How well do first-principles methods describe Pb (Fm-3m)?

### Grüneisen parameter at 300 K
| source | value | notes |
|---|---|---|
| r2SCAN | 3.046 | calculated |
| PBEsol | 2.359 | calculated |
| LDA | 2.443 | calculated |
| PBE | 2.442 | calculated |
| PET-OMAD-S (machine-learned potential) | 2.679 | calculated |
| measured | 2.73 | 298 K, from thermal expansion data |

### Thermal expansion at 300 K
| source | value | notes |
|---|---|---|
| r2SCAN | 30.64 10⁻⁶/K | calculated |
| PBEsol | 23.18 10⁻⁶/K | calculated |
| PBE | 26.46 10⁻⁶/K | calculated |
| PET-OMAD-S (machine-learned potential) | 31.5 10⁻⁶/K | calculated |
| LDA | 22.01 10⁻⁶/K | calculated |
| measured | 29 10⁻⁶/K | 293 K, selected literature value |

### Young's modulus
| source | value | notes |
|---|---|---|
| rVV10 | 30.8 GPa | calculated |
| BLYP | 22.2 GPa | calculated |
| r2SCAN | 29.5 GPa | calculated |
| LDA | 35.71 GPa | calculated |
| PBEsol | 34 GPa | calculated |
| PBE | 30.4 GPa | calculated |
| HSE06 | 35.4 GPa | calculated |
| PET-OMat-S (machine-learned potential) | 17.18 GPa | calculated |
| LAK | 23.5 GPa | calculated |
| MACE-MPA-0 (machine-learned potential) | 27.4 GPa | calculated |
| r2SCAN+rVV10 | 32 GPa | calculated |
| revTPSS | 38.1 GPa | calculated |
| vdW-DF3-opt2 | 33.1 GPa | calculated |
| HSE06+D3 | 36.1 GPa | calculated |
| measured | 16 GPa | fcc, 298 K |
| measured | 15.7 GPa | 293 K |
| measured | 15.69 GPa | 298 K |

### Entropy at 300 K
| source | value | notes |
|---|---|---|
| PET-OMAD-S (machine-learned potential) | 64.95 J/(K mol Pb) | calculated |
| PBE | 64.15 J/(K mol Pb) | calculated |
| LDA | 61.56 J/(K mol Pb) | calculated |
| r2SCAN | 66.23 J/(K mol Pb) | calculated |
| PBEsol | 62.2 J/(K mol Pb) | calculated |
| measured | 15.51 cal/(mol K) | standard entropy, fcc, 298 K |
| measured | 64.8 J/(mol K) | standard entropy, 298.15 K, evaluated compilation |

### Bulk modulus
| source | value | notes |
|---|---|---|
| revPBE+D3 | 45.9 GPa | calculated |
| LDA | 52.4 GPa | calculated |
| PBEsol | 47.72 GPa | calculated |
| PBE0 | 45.1 GPa | calculated |
| PET-MAD, Reuss's bound at 300 K, on a structure that the potential relaxed and DFT didn't | 41.7 GPa | calculated |
| RPBE | 34.8 GPa | calculated |
| HSE06 | 45.3 GPa | calculated |
| PBE | 40.13 GPa | calculated |
| EAM (force field) | 44.72 GPa | calculated |
| r2SCAN | 44.2 GPa | calculated |
| optB86b-vdW | 44.7 GPa | calculated |
| vdW-DF3-opt2 | 43.8 GPa | calculated |
| r2SCAN, Reuss's bound at 300 K | 39.4 GPa | calculated |
| PBEsol, Reuss's bound at 300 K, on the crystal relaxed again in that | 43.4 GPa | calculated |
| measured | 43 GPa | fcc |
| measured | 41 GPa | approximate |

### Volume
| source | value | notes |
|---|---|---|
| optB86b-vdW | 30.86 Å³/atom | calculated |
| PBE | 31.88 Å³/atom | calculated |
| rSCAN | 31.07 Å³/atom | calculated |
| LAK | 35.08 Å³/atom | calculated |
| BEEF-vdW | 33.25 Å³/atom | calculated |
| r2SCAN, at 300 K with vibrations | 32.06 Å³/atom | calculated |
| rVV10 | 32.56 Å³/atom | calculated |
| LDA | 28.92 Å³/atom | calculated |
| PBEsol+SOC | 30.05 Å³/atom | calculated |
| PBEsol | 30.05 Å³/atom | calculated |
| r2SCAN | 31.17 Å³/atom | calculated |
| PBE0 | 30.86 Å³/atom | calculated |
| SevenNet-0 (machine-learned potential) | 31.98 Å³/atom | calculated |
| HSE06 | 30.86 Å³/atom | calculated |
| measured | 30.33 Å³/atom | diffraction |
| measured | 30.32 Å³/atom | diffraction |